1. tantalum mononitride [P6_3/mmc], P(N) center, on 1 of 18 sublattice sites: r2SCAN density of states within about 0.4 eV of the Fermi level 0.159 states/eV per atom
2. Hf2Pb [P4/nmm]: r2SCAN+rVV10 density 12.70 g/cm³, cohesive energy 5.46 eV/atom, states at Fermi level 0.81 per eV per atom
3. Sc3CoRuGa4 [P-6]: r2SCAN (remark: the magnetic order is undecided) largest atomic moment 0.82 μB, magnetisation 0.00 T, size of the spin polarisation at Fermi level 0.0 %, lead of parallel spins over the best other order -3 meV per magnetic atom
4. PdCr3O8 [C2/m]: r2SCAN largest atomic moment 2.29 μB, magnetisation 0.16 T, size of the spin polarisation at Fermi level 100 %, lead of parallel spins over the best other order -23 meV per magnetic atom
5. L12 AuPd3 [Pm-3m]: PBE density of states within about 0.2 eV of the Fermi level 1.289 states/eV per atom, mean Fermi velocity 2.843 10⁵ m/s
6. TlHgSeS [C2]: a fit to the RPA's screening (on r2SCAN's bands) inverse range of the screening 1.18 Å⁻¹
7. LiPaF6 [Fm-3m], gap: own, wavelength: 589, thickness: 500: r2SCAN with independent particles and r2SCAN's gap, at long wavelengths long-wave refractive index by independent particles 1.49, long-wave birefringence by independent particles 0.000
8. NaAlV2O7 [P2_1/c]: r2SCAN, of the electrons alone, at long wavelengths refractive index 1.819, birefringence 0.078
9. aluminium oxyfluoride [Pmn2_1]: HSE06 calculated least direct gap 6.47 eV
10. NiAs-type platinum monobismuthide [P6_3/mmc]: PBE density 14.18 g/cm³, energy above competing phases -88 meV/atom, cohesive energy 4.30 eV/atom, states at Fermi level 0.48 per eV per atom
11. TiMoS [P4/nmm]: rev-vdW-DF2 formation energy -0.94 eV per atom
12. GdCrReB6 [Imm2]: r2SCAN density 8.81 g/cm³, energy above competing phases 94 meV/atom, cohesive energy 6.29 eV/atom, states at Fermi level 0.28 per eV per atom
13. tungsten disulphide [P6_3/mmc], pressurized to 3 GPa: PBE+D3(BJ) static dielectric constant 12.3
14. MoAl3 [Pm-3m]: r2SCAN (remark: doubtful: the cell is unstable against strain in DFT) shear modulus (Hill average) 67.24 GPa, Young's modulus (Hill average) 172.9 GPa, elastic constant C11 181.0 GPa, elastic constant C12 110.9 GPa, elastic constant C44 103.8 GPa, Poisson's ratio (Hill average) 0.285
15. palladium diphosphide [C2/c]: HSE06 calculated band gap 1.01 eV [experiment: band gap 0.65 eV]
16. Be2ReN3 [P63/mmc]: r2SCAN volume 8.2 Å³ per atom
17. zinc hexafluorogermanate [R-3]: r2SCAN density 4.44 g/cm³, energy above competing phases -102 meV/atom, cohesive energy 3.98 eV/atom
18. Zr2Ir5AlB2 [P4/mbm]: PBE volume 13.9 Å³ per atom
19. Sr3Al2O5Te [P2_13]: r2SCAN with independent particles and HSE06's gap, at long wavelengths long-wave birefringence by independent particles 0.000, long-wave refractive index by independent particles 1.87
20. EuGa2Se4 [Cccm]: r2SCAN (remark: the magnetic order is undecided) largest atomic moment 6.92 μB, magnetisation 0.00 T, lead of parallel spins over the best other order 0.0 meV per magnetic atom
21. rock-salt PaP: PBEsol phonon-limited resistivity at 300 K along the best direction 8.34 μΩ cm, ratio of the highest to the lowest resistivity by direction 1.00, phonon-limited resistivity at 77 K by Ziman's formula 1.40 μΩ cm, rise of the phonon-limited resistivity with temperature at 300 K 0.37 % per K, Drude lifetime of the electrons at 300 K 55.3 fs, plasma energy in PBEsol 3.26 eV
22. Cs2NaInH6 [Fm-3m]: G0W0 with the Bethe-Salpeter equation (from r2SCAN) (remark: estimated for the indirect exciton, with the direct one at 3.28 eV) calculated optical gap by G0W0 and the Bethe-Salpeter equation 2.87 eV
23. potassium niobium oxide [R-3]: HSE06 volume 18.1 Å³ per atom [experiment: KNbO3 (P4mm): volume 12.98 Å³/atom (diffraction)]
24. ScInN2 [P-4m2], +1.2% uniaxial strain along [001]: PET-MAD-S 1.6 (machine-learned potential) volume 15.2 Å³ per atom
25. Y4BiAs3 [Pm-3m]: PBEsol density 6.436 g/cm³, mean distance to the nearest neighbour 2.942 Å, lattice constant a 5.884 Å, mean distance from As to its 6 nearest neighbours 2.942 Å, mean distance from Bi to its 6 nearest neighbours 2.942 Å
26. AlB2-type yttrium diboride [P6/mmm], [11-20] axis strained by +2%, remaining dimensions unchanged: PBEsol resistivity at 300 K 13.8 μΩ cm [experiment: unstrained YB2 (P6/mmm): resistivity 39 μΩ cm (300 K)]
27. lithium metaborate [Cc]: GW (G₀W₀@r2SCAN) calculated band gap 11.76 eV [experiment: LiBO2 (P21/c): optical gap 7.56 eV (vacuum-UV transmission cutoff)]
28. NaMoF6 [Fm-3m]: r2SCAN density 2.69 g/cm³, energy above competing phases -35 meV/atom, cohesive energy 4.34 eV/atom
29. Ga2TeSe2 [Cc]: r2SCAN volume 27.8 Å³ per atom [experiment: Ga2TeSe2 (I41md): volume 28.26 Å³/atom (diffraction)]
30. TcOsAl2 [P4/mmm]: PBEsol net magnetic moment 0.00 μB per atom
31. CsFe(SO4)2 [P-3m1]: r2SCAN+U largest atomic moment 4.08 μB, magnetisation 0.00 T, lead of parallel spins over the best other order -10 meV per magnetic atom
32. CaZrPt [F-43m]: r2SCAN volume 24.5 Å³ per atom